Calculated properties

- Au<sub>2</sub>ZnSiTe<sub>4</sub> (I-4, tetragonal): PET-OMat-S (machine-learned potential) elastic stiffness constant C<sub>44</sub> 26.62 GPa, isotropic Poisson ratio (VRH) 0.312, longitudinal wave speed c<sub>L</sub> in a polycrystal 3.222 km s⁻¹, shear sound speed (polycrystalline) 1.683 km s⁻¹, Debye temperature Θ<sub>D</sub> from the average sound velocity 180.2 K
- BaSr<sub>4</sub>Au<sub>2</sub>O<sub>8</sub> (I4/mmm, tetragonal): SevenNet-l3i5+D3(BJ) (machine-learned potential) elastic stiffness constant C<sub>44</sub> 19.95 GPa, highest Γ-point phonon frequency of the simulation cell 562.5 cm⁻¹, Ba<sub>5</sub>Au<sub>2</sub>O<sub>8</sub>–Sr<sub>5</sub>Au<sub>2</sub>O<sub>8</sub> mixing energy (I4/mmm endmembers as reference) -3.109 meV per atom, isotropic Poisson ratio (VRH) 0.331, longitudinal wave speed c<sub>L</sub> in a polycrystal 4.296 km s⁻¹, shear sound speed (polycrystalline) 2.160 km s⁻¹
- Nb<sub>4</sub>W<sub>2</sub>RhCu (R-3m, rhombohedral): SevenNet-0 (machine-learned potential) elastic stiffness constant C<sub>44</sub> 18.19 GPa, isotropic Poisson ratio (VRH) 0.450, longitudinal wave speed c<sub>L</sub> in a polycrystal 4.466 km s⁻¹, shear sound speed (polycrystalline) 1.344 km s⁻¹, Debye temperature Θ<sub>D</sub> from the average sound velocity 179.3 K
- USbSe (P4/nmm, tetragonal): MACE-MPA-0 (machine-learned potential) elastic stiffness constant C<sub>44</sub> 40.00 GPa, isotropic Poisson ratio (VRH) 0.239
- InAl<sub>4</sub>Sb<sub>5</sub> (I-4, tetragonal): MACE-MPA-0 (machine-learned potential) elastic stiffness constant C<sub>44</sub> 30.56 GPa, isotropic Poisson ratio (VRH) 0.299, empirical-model Hv 3.456 GPa, longitudinal wave speed c<sub>L</sub> in a polycrystal 4.234 km s⁻¹, shear sound speed (polycrystalline) 2.266 km s⁻¹, Debye temperature Θ<sub>D</sub> from the average sound velocity 239.9 K
- Ga<sub>6</sub>P<sub>4</sub>AsSb (P3m1, trigonal): PET-OMAD-S (machine-learned potential) elastic stiffness constant C<sub>44</sub> 32.60 GPa, isotropic Poisson ratio (VRH) 0.267, empirical-model Hv 5.700 GPa, longitudinal wave speed c<sub>L</sub> in a polycrystal 5.027 km s⁻¹, shear sound speed (polycrystalline) 2.835 km s⁻¹, Debye temperature Θ<sub>D</sub> from the average sound velocity 336.3 K
- Hg5SSeTe3 (R3m): GGA-PBEsol elastic stiffness constant C<sub>44</sub> 11.74 GPa, isotropic Poisson ratio (VRH) 0.366, longitudinal wave speed c<sub>L</sub> in a polycrystal 2.832 km s⁻¹, shear sound speed (polycrystalline) 1.303 km s⁻¹, Debye temperature Θ<sub>D</sub> from the average sound velocity 138.5 K
- Ti<sub>4</sub>AuC<sub>2</sub>Sb (P-6m2, hexagonal): PET-OMat-S (machine-learned potential) elastic stiffness constant C<sub>44</sub> 59.16 GPa, isotropic Poisson ratio (VRH) 0.302, longitudinal wave speed c<sub>L</sub> in a polycrystal 5.443 km s⁻¹, shear sound speed (polycrystalline) 2.897 km s⁻¹, Debye temperature Θ<sub>D</sub> from the average sound velocity 394.4 K
- K<sub>3</sub>InBr<sub>4</sub> (I4/mmm, tetragonal): HSE elastic stiffness constant C<sub>44</sub> 4.63 GPa, isotropic Poisson ratio (VRH) 0.291, longitudinal wave speed c<sub>L</sub> in a polycrystal 2.836 km s⁻¹, shear sound speed (polycrystalline) 1.540 km s⁻¹, Debye temperature Θ<sub>D</sub> from the average sound velocity 153.3 K
- Sr2MgS3 (P-3m1): PET-MAD-S 1.6 (machine-learned potential) elastic stiffness constant C<sub>44</sub> 42.26 GPa, isotropic Poisson ratio (VRH) 0.255, longitudinal wave speed c<sub>L</sub> in a polycrystal 5.534 km s⁻¹, shear sound speed (polycrystalline) 3.175 km s⁻¹, Debye temperature Θ<sub>D</sub> from the average sound velocity 363.9 K
- Eu4MgIn3 (R-3m): PET-OMat-S (machine-learned potential) elastic stiffness constant C<sub>44</sub> 13.43 GPa, isotropic Poisson ratio (VRH) 0.283, longitudinal wave speed c<sub>L</sub> in a polycrystal 2.815 km s⁻¹, shear sound speed (polycrystalline) 1.547 km s⁻¹, Debye temperature Θ<sub>D</sub> from the average sound velocity 163.1 K
- IrNi<sub>12</sub>Ga<sub>3</sub> (P4/mmm, tetragonal): MACE-MPA-0 (machine-learned potential) elastic stiffness constant C<sub>44</sub> 114.8 GPa, isotropic Poisson ratio (VRH) 0.309, longitudinal wave speed c<sub>L</sub> in a polycrystal 5.463 km s⁻¹, shear sound speed (polycrystalline) 2.872 km s⁻¹, Debye temperature Θ<sub>D</sub> from the average sound velocity 422.7 K
- NaFeO6Br (P312): GGA-PBEsol elastic stiffness constant C<sub>44</sub> 16.65 GPa, largest local spin magnetic moment μ<sub>spin</sub> 1.690 Bohr magnetons, isotropic Poisson ratio (VRH) 0.418, longitudinal wave speed c<sub>L</sub> in a polycrystal 4.466 km s⁻¹, shear sound speed (polycrystalline) 1.673 km s⁻¹, Debye temperature Θ<sub>D</sub> from the average sound velocity 248.3 K
- Cd<sub>2</sub>Zn<sub>2</sub>STe<sub>3</sub> (R3m, rhombohedral): PET-OMat-S (machine-learned potential) elastic stiffness constant C<sub>44</sub> 15.76 GPa, isotropic Poisson ratio (VRH) 0.332, longitudinal wave speed c<sub>L</sub> in a polycrystal 3.389 km s⁻¹, shear sound speed (polycrystalline) 1.698 km s⁻¹, Debye temperature Θ<sub>D</sub> from the average sound velocity 181.7 K
- kesterite-type Cu<sub>2</sub>ZnGeSe<sub>4</sub>: LDA elastic stiffness constant C<sub>44</sub> 43.80 GPa, isotropic Poisson ratio (VRH) 0.313, longitudinal wave speed c<sub>L</sub> in a polycrystal 4.527 km s⁻¹, shear sound speed (polycrystalline) 2.360 km s⁻¹, Debye temperature Θ<sub>D</sub> from the average sound velocity 285.2 K; vs observed: Cu2ZnGeSe4 (I-42m): Debye temperature 260 K (polycrystal, from elastic constants, from ultrasonic pulse-echo speeds of sound)
- PdAuAgCu (I-4m2, tetragonal): PET-OMat-S (machine-learned potential) elastic stiffness constant C<sub>44</sub> 53.66 GPa, isotropic Poisson ratio (VRH) 0.380, longitudinal wave speed c<sub>L</sub> in a polycrystal 3.725 km s⁻¹, shear sound speed (polycrystalline) 1.637 km s⁻¹, Debye temperature Θ<sub>D</sub> from the average sound velocity 219.7 K